Calculated properties

We ran HSE on Ni3(PO4)2 in P-1 and found that its calculated E_g is 4.07 eV. In experiments on Ni3(PO4)2 (P21/c), the band gap is 4.74 eV (powder, diffuse reflectance). When AlIr4Ti5 in P4/mmm, tetragonal is calculated with HSE, the calculated E_g is 0.00 eV. When RhCr in Pmma, orthorhombic is calculated with r²SCAN, the calculated E_g is 0.00 eV. When BaSrCd2Sb4 in P4mm (3 + 3 superlattice) is calculated with HSE, the calculated E_g is 0.00 eV. We ran HSE06+D3(BJ) on InSbSeTe2 in R3m, rhombohedral and found that its calculated E_g is 0.54 eV. When a substitutionally disordered alloy of Mg0.35Zn0.65WO4 in P2/c, monoclinic is calculated with HSE, the calculated E_g is 4.55 eV. We ran HSE on Sc2Se in P63/mmc and found that its calculated E_g is 0.00 eV. We ran HSE on Ag3YCl6 in R-3, rhombohedral and found that its calculated E_g is 4.45 eV. When Hf2ZrSSe5 in P3m1, trigonal (at 0.5 GPa) is calculated with TASK, the calculated E_g is 1.16 eV. We ran HSE on Sn2CrBaCl8 in P-1, triclinic and found that its calculated E_g is 3.16 eV. When cubic Laves phase Fe2Np is calculated with r²SCAN, the calculated E_g is 0.00 eV. We ran HSE on CsScSe2 in P63/mmc and found that its calculated E_g is 2.23 eV. When SnInPt2Sr in P4/nmm, tetragonal is calculated with r²SCAN, the calculated E_g is 0.00 eV. We ran HSE on Li2TiVO4 in P2/m and found that its calculated E_g is 0.90 eV. We ran HSE on Nb2TaSe2S4 in P3m1, trigonal and found that its calculated E_g is 0.00 eV. We ran HSE on MnZnBaSe3 in Cmcm, orthorhombic and found that its calculated E_g is 2.36 eV. We ran HSE on GaTl2F5 in Cmcm, orthorhombic and found that its calculated E_g is 5.19 eV. We ran HSE on orthorhombic zinc germanium dinitride in Pna2_1, orthorhombic ((001)-plane biaxial strain: +2.25%, cell clamped out of plane) and found that its calculated E_g is 3.02 eV. Measurements on ZnGeN2 (Pna21) find a band gap of 3.4 eV (vapor-liquid-solid grown, photoluminescence). When TaGaBr6 in C2/m, monoclinic is calculated with r²SCAN+rVV10, the calculated E_g is 0.83 eV. When FeB-type zirconium monosilicide is calculated with LAK, the calculated E_g is 0.00 eV. Experimentally, ZrSi (Pnma) has a band gap of 0 eV (B27, metallic, no gap). When stannite CCdTS in I-42m, tetragonal (+3.6% uniaxial deformation along [100], cell otherwise fixed) is calculated with HSE, the calculated E_g is 1.09 eV. When unstrained Cu2CdSnS4 (tetragonal, I-42m) is measured, the band gap is 1.38 eV. We ran HSE on Pd2La2S5 in P4_2/m, tetragonal and found that its calculated E_g is 1.81 eV. We ran HSE on NH4OCN in P4/nmm, tetragonal and found that its calculated E_g is 6.26 eV. We ran HSE on KZr3O6 in Cm and found that its calculated E_g is 0.00 eV.